Calculated properties

## rock-salt BaSe
PBE results
calculated band gap: 2.15 eV
experiment: band gap 3.7 eV

## ZrW3N4 [Pm-3m], on the lattice of ZrTi3N4
r2SCAN results
calculated band gap: 0.00 eV

## Hg<sub>3</sub>Ge<sub>3</sub>Si<sub>5</sub>O<sub>17</sub> [C2, #5]
HSE06 results
calculated band gap: 1.95 eV

## RbNbO<sub>2</sub>Br<sub>2</sub> [Amm2, #38]
HSE06 results
calculated band gap: 3.54 eV

## BaCaHf<sub>2</sub>O<sub>6</sub> [Pmc2<sub>1</sub>, #26]
HSE06 results
calculated band gap: 5.66 eV

## InAlAsP [Pmm2, #25]
HSE06 results
calculated band gap: 1.83 eV

## zinc-blende InP [F-43m], -1.5% uniaxial strain along [111], other dimensions held
HSE06 results
calculated band gap: 1.34 eV
experiment: InP (F-43m): band gap 1.3 eV (p-type)

## HgMnS2 [R3m]
HSE06 results
calculated band gap: 1.66 eV

## ordered MoS<sub>1.5</sub>Te<sub>0.5</sub> [P3m1, #156], uniaxially strained by +1% along [11-20], zero transverse strain
rVV10 results
remark: doubtful: the gap is so narrow that the bands may be crossed or inverted
calculated band gap: 0.08 eV

## Sc<sub>2</sub>In<sub>3</sub>AlN<sub>6</sub> [Pm, #6], uniaxially strained by +2% along [100], zero transverse strain
HSE06 results
calculated band gap: 2.67 eV

## TiCrSb<sub>2</sub> [P-3m1, #164]
PW91 results
calculated band gap: 0.00 eV

## AgAuH<sub>2</sub>S<sub>2</sub> [P2/c, #13]
r2SCAN+D4 results
calculated band gap: 2.59 eV

## PtAu [P4/mmm, #123]
SCAN results
calculated band gap: 0.00 eV
experiment: Au0.5Pt0.5 (alloy): band gap 0 eV (metallic, no gap)

## AgInTe<sub>2</sub> [Fm-3m, #225]
r2SCAN results
calculated band gap: 0.00 eV
experiment: AgInTe2 (chalcopyrite, I-42d): band gap 0.96 eV

## BaCu<sub>2</sub>(BO<sub>3</sub>)<sub>2</sub> [I4/mcm, #140]
HSE06 results
calculated band gap: 3.77 eV

## Pb2FeNbO6 [Pmm2], no spin
PBEsol results
calculated band gap: 0.00 eV
experiment: PbFe0.5Nb0.5O3 (perovskite, Cm): band gap 2.67 eV (ceramic)